Calculated properties

1. ScAlSe3 (space group Ama2, orthorhombic): r2SCAN+rVV10 (remark: without LO-TO splitting) maximum zone-center phonon frequency (no LO-TO splitting) 407 cm⁻¹
2. Bi14O20(SO4) (space group Cm, monoclinic): r2SCAN (remark: has imaginary modes; without LO-TO splitting) maximum zone-center phonon frequency (no LO-TO splitting) 1104 cm⁻¹
3. chalcopyrite magnesium germanium arsenide: Hartree-Fock (remark: without LO-TO splitting) maximum zone-center phonon frequency (no LO-TO splitting) 307 cm⁻¹
4. cubic barium chloride (space group Fm-3m, cubic): r2SCAN+rVV10 (remark: without LO-TO splitting) maximum zone-center phonon frequency (no LO-TO splitting) 170 cm⁻¹
5. LiNbPtCd (space group F-43m): PBEsol (remark: without LO-TO splitting) maximum zone-center phonon frequency (no LO-TO splitting) 391 cm⁻¹
6. ZrCo2P2 (space group P-3m1, trigonal), at p = 4.5 GPa: WC (remark: without LO-TO splitting) maximum zone-center phonon frequency (no LO-TO splitting) 437 cm⁻¹
7. ordered Zn0.5Cd0.5Cl2 (space group P2221, orthorhombic): r2SCAN (remark: without LO-TO splitting) maximum zone-center phonon frequency (no LO-TO splitting) 302 cm⁻¹
8. Ba5B4O10F2 (space group C2/c, monoclinic): r2SCAN (remark: without LO-TO splitting) maximum zone-center phonon frequency (no LO-TO splitting) 1398 cm⁻¹
9. FeIr3 (space group Pm-3m): r2SCAN (remark: without LO-TO splitting) maximum zone-center phonon frequency (no LO-TO splitting) 199 cm⁻¹
10. zirconium tetraiodide (space group C2/c, monoclinic): r2SCAN+rVV10 (remark: without LO-TO splitting) maximum zone-center phonon frequency (no LO-TO splitting) 227 cm⁻¹
11. antimony selenide (space group P21/m, monoclinic): PBEsol (remark: without LO-TO splitting) maximum zone-center phonon frequency (no LO-TO splitting) 211 cm⁻¹ [expt.: Sb2Se3 (orthorhombic Pbnm, Pnma): highest zone-centre phonon 213.3 cm⁻¹ (single crystal, Raman spectroscopy)]
12. CO2 (space group P42/mnm): r2SCAN+rVV10 (remark: without LO-TO splitting) maximum zone-center phonon frequency (no LO-TO splitting) 2366 cm⁻¹ [expt.: CO2 (alpha-CO2 (cubic), Pa-3): highest zone-centre phonon 2344 cm⁻¹ (film, 65 K, infrared transmission spectroscopy)]